{"compound": "In₄SnTe₇", "space_group": "P3̄m1", "method": "r²SCAN+rVV10", "lattice constant a [Å]": 4.284, "c-axis lattice parameter [Å]": 23.79, "crystal density [g/cc]": 6.460, "mean nearest-neighbour distance [Å]": 2.955}
{"compound": "chalcopyrite LiGaTe2", "space_group": "I-42d", "experiment": "a = 6.338, c = 11.701 Å (chalcopyrite, 300 K, powder XRD)", "method": "B3LYP", "lattice constant a [Å]": 6.440, "c-axis lattice parameter [Å]": 12.118}
{"compound": "monoclinic CBr₄", "space_group": "C2/c", "experiment": "density 3.42 g/cm³", "method": "r²SCAN+D3(BJ)", "lattice constant a [Å]": 21.02, "b lattice parameter [Å]": 11.87, "c-axis lattice parameter [Å]": 20.70, "crystal density [g/cc]": 3.667, "mean nearest-neighbour distance [Å]": 1.944, "conventional unit cell angle β [°]": 111.5}
{"compound": "NdTe3", "space_group": "Cmcm", "experiment": "a = 4.35, b = 25.8, c = 4.35 Å (diffraction, on the paper's own axes)", "method": "rev-vdW-DF2", "lattice constant a [Å]": 4.382, "b lattice parameter [Å]": 25.85, "c-axis lattice parameter [Å]": 4.368, "crystal density [g/cc]": 7.074, "mean nearest-neighbour distance [Å]": 3.153}